First-principles data

optB88-vdW run on MoRu2Al6 (space group Fmmm) (remark: doubtful: it includes the strain energy of another functional's geometry) finished: formation energy from the elements = -0.44 eV atom⁻¹
PBEsol run on ZrSeS (space group P3m1) finished: theoretical electronic band gap = 0.38 eV [experiment: ZrSeS (alloy, P-3m1): band gap = 1.32 eV (optical absorption)]